r²SCAN predicts that hexagonal Sc₈Se (P6̄2m) has a lattice constant a of 8.325 Å, a lattice constant c of 3.514 Å, a density of 3.454 g/cm³, a mean distance to the nearest neighbour of 2.971 Å and a mean distance from Se to its 6 nearest neighbours of 2.806 Å.

HSE06 predicts that monoclinic Cs₄SiGeS₆ (Cm) (at a pressure of 4 GPa) has a lattice constant a of 12.96 Å, a lattice constant b of 6.842 Å, a lattice constant c of 9.425 Å, a density of 3.908 g/cm³, a mean distance to the nearest neighbour of 2.516 Å and a shortest distance from Ge to its first shell of neighbours of 2.139 Å.

PBEsol predicts that cubic HfVCo₄ (F4̄3m) has a lattice constant a of 6.612 Å.

r²SCAN-L gives monoclinic ICl (P2₁/c) a lattice constant a of 12.392 Å, a lattice constant b of 4.419 Å, a lattice constant c of 11.836 Å and a cell angle β of 115.09 degrees.

r²SCAN predicts that orthorhombic Si₃Se₄ (Pbam) has a lattice constant a of 8.225 Å, a lattice constant b of 11.07 Å, a lattice constant c of 3.567 Å, a density of 4.090 g/cm³, a mean distance to the nearest neighbour of 2.437 Å and a shortest distance from Si to its first shell of neighbours of 2.415 Å.

BLYP gives orthorhombic KCN (Pmmn) a lattice constant a of 4.308 Å, a lattice constant b of 6.351 Å and a lattice constant c of 5.373 Å. Measurements on KCN (Pmmn) find a = 4.192 Å (5 K, neutron powder diffraction, on the paper's own axes).

r²SCAN predicts that trigonal Ba₂Li₆In (P3̄m1) has a lattice constant a of 6.457 Å, a lattice constant c of 7.318 Å, a density of 2.709 g/cm³ and a longest distance from Li to its first shell of neighbours of 3.918 Å.

RPBE predicts that monoclinic Zn₂MoO₄(TeO₃) (P2₁) (remark: it relaxed far from the starting structure) has a lattice constant a of 5.595 Å, a lattice constant b of 9.761 Å, a lattice constant c of 7.972 Å and a cell angle β of 84.40 degrees.

r²SCAN predicts that tetragonal HfMnAu₄ (P4/mmm) has a lattice constant a of 3.489 Å and a lattice constant c of 8.721 Å.

PBEsol predicts that tetragonal Ba₂CrO₄ (I4/mmm) has a lattice constant a of 3.889 Å, a lattice constant c of 13.17 Å, a density of 6.512 g/cm³ and a mean distance to the nearest neighbour of 2.160 Å.

r²SCAN+D3 predicts that orthorhombic Ca₂CuO₃ (Immm) has a lattice constant a of 3.223 Å, a lattice constant b of 3.760 Å and a lattice constant c of 12.101 Å. As measured, Ca2CuO3 (Immm) has a = 3.259, b = 3.779, c = 12.239 Å (diffraction, on the paper's own axes).

r²SCAN gives RePd5 (Cmmm) a lattice constant a of 3.898 Å, a lattice constant b of 11.67 Å, a lattice constant c of 3.891 Å, a density of 13.48 g/cm³, a mean distance to the nearest neighbour of 2.697 Å and a shortest distance from Pd to its first shell of neighbours of 2.687 Å.

PBEsol predicts that hexagonal NbSn₂ (P6₄22) has a lattice constant a of 5.324 Å, a lattice constant c of 7.393 Å, a density of 9.068 g/cm³ and a mean distance to the nearest neighbour of 2.902 Å. Experimentally, NbSn2 (Fddd) has a density of 8.08 g/cm³.

MS2 gives Cs2TlAgBr6 (Fm-3m) a lattice constant a of 11.121 Å. In the lab, Cs2TlAgBr6 (Fm-3m) shows a = 11.08 Å.

r²SCAN predicts that orthorhombic Al₄P₂AsSb (Amm2) ((001) in-plane biaxial strain of +1.5%) has a lattice constant a of 4.088 Å, a lattice constant b of 8.182 Å, a lattice constant c of 11.24 Å, a density of 3.238 g/cm³, a mean distance to the nearest neighbour of 2.443 Å and a shortest distance from P to its first shell of neighbours of 2.392 Å.

HSE06 predicts that rhombohedral LiScSn₂O₆ (R3) (+1.2% uniaxial deformation along [0001]) has a lattice constant a of 5.277 Å, a lattice constant c of 14.29 Å, a density of 5.568 g/cm³, a mean distance to the nearest neighbour of 2.038 Å, a shortest distance from Li to its first shell of neighbours of 2.051 Å and a longest distance from Li to its first shell of neighbours of 2.051 Å.

r²SCAN gives orthorhombic TaPt (Cmcm) ((010) in-plane biaxial strain of +3%) a lattice constant a of 2.886 Å, a lattice constant b of 10.12 Å, a lattice constant c of 4.709 Å, a density of 18.16 g/cm³, a mean distance to the nearest neighbour of 2.652 Å and a shortest distance from Ta to its first shell of neighbours of 2.652 Å.

PBEsol predicts that hexagonal Co₃N ((112̄0) in-plane biaxial strain of -0.5%) has a lattice constant a of 4.454 Å, a lattice constant c of 4.252 Å, a density of 8.630 g/cm³, a mean distance to the nearest neighbour of 1.843 Å, a shortest distance from Co to its first shell of neighbours of 1.842 Å and a longest distance from Co to its first shell of neighbours of 1.848 Å. Experiment gives unstrained Co3N (hexagonal close-packed) a density of 7.92 g/cm³.

r²SCAN predicts that hexagonal SrNi₂Zn₃ (P6/mmm) has a lattice constant a of 5.435 Å, a lattice constant c of 3.844 Å, a density of 6.774 g/cm³ and a mean distance to the nearest neighbour of 2.590 Å.

r²SCAN gives YHf2N3 (P-3m1) (-2% uniaxial strain along [0001]) a lattice constant a of 3.279 Å, a lattice constant c of 7.924 Å, a density of 10.98 g/cm³, a mean distance to the nearest neighbour of 2.276 Å, a shortest distance from Hf to its first shell of neighbours of 2.241 Å and a longest distance from Hf to its first shell of neighbours of 2.286 Å.

optB86b-vdW gives CsSbS2 (P21/c) a lattice constant a of 7.513 Å, a lattice constant b of 9.754 Å, a lattice constant c of 7.170 Å and a cell angle β of 102.51 degrees. Experiment gives CsSbS2 (P21/c) a = 7.715, c = 7.059 Å (structure determination, on the paper's own axes).

r²SCAN gives monoclinic BAl₄PAs₄ (Cm) a lattice constant a of 6.700 Å, a lattice constant b of 3.870 Å, a lattice constant c of 16.07 Å, a density of 3.616 g/cm³, a mean distance to the nearest neighbour of 2.320 Å and a mean distance from As to its nearest neighbour of 2.304 Å.

r²SCAN predicts that monoclinic ZrVO₄ (P2/c) (NSP calculation) has a lattice constant a of 4.843 Å, a lattice constant b of 5.200 Å, a lattice constant c of 5.001 Å, a density of 5.492 g/cm³ and a mean distance to the nearest neighbour of 1.895 Å.

RPBE gives α-BeSO₄ a lattice constant a of 4.687 Å and a lattice constant c of 7.041 Å. In the lab, BeSO4 (I-4) shows a = 4.49, c = 6.9 Å (diffraction).

r²SCAN gives tetragonal HfTiSi (P4/nmm) (+1.6% uniaxial deformation along [110]) a lattice constant a of 3.785 Å, a lattice constant c of 7.233 Å, a density of 8.155 g/cm³, a mean distance to the nearest neighbour of 2.688 Å, a shortest distance from Hf to its first shell of neighbours of 2.743 Å and a longest distance from Hf to its first shell of neighbours of 2.791 Å.

r²SCAN predicts that trigonal HfZr₂Mn₃ (P3̄m1) (FM) has a lattice constant a of 4.704 Å, a lattice constant c of 11.55 Å, a density of 7.889 g/cm³ and a mean distance to the nearest neighbour of 2.870 Å.

HSE06 predicts that cubic NaO₃Cl has a lattice constant a of 6.620 Å, a density of 2.437 g/cm³, a mean distance to the nearest neighbour of 1.672 Å and a shortest distance between two atoms of 1.481 Å. Measurements on it find a = 6.578 Å (powder, 305 K, X-ray diffraction) and a density of 2.49 g/cm³ (cubic, single crystal, 298 K).

r²SCAN gives tetragonal Sc₂ZrGa₉ (P4/mmm) a lattice constant a of 4.085 Å and a lattice constant c of 12.22 Å.

r²SCAN gives tetragonal Hf₂Co₂Zn (P4/mbm) a lattice constant a of 6.911 Å, a lattice constant c of 3.199 Å, a density of 11.74 g/cm³ and a mean distance to the nearest neighbour of 2.559 Å.

r²SCAN predicts that a Pb atom occupying a Na lattice site (site 2 of 2) in monoclinic Na₂BiInSe₄ (P2/m) (25% Pb doping) has a lattice constant a of 7.222 Å, a lattice constant b of 4.144 Å, a lattice constant c of 7.435 Å, a mean distance from the doped site to its 6 nearest neighbours of 3.023 Å and a change in volume per atom of 2.931 %.

r²SCAN gives monoclinic Ta₃W₅C₃N₅ (Pm) a lattice constant a of 7.561 Å, a lattice constant b of 3.336 Å and a lattice constant c of 7.972 Å.

r²SCAN predicts that Sc3In2Ga (P4/mmm) has a lattice constant a of 3.166 Å, a lattice constant c of 12.57 Å, a density of 5.721 g/cm³, a mean distance to the nearest neighbour of 3.020 Å and a mean distance from Ga to its 12 nearest neighbours of 2.998 Å.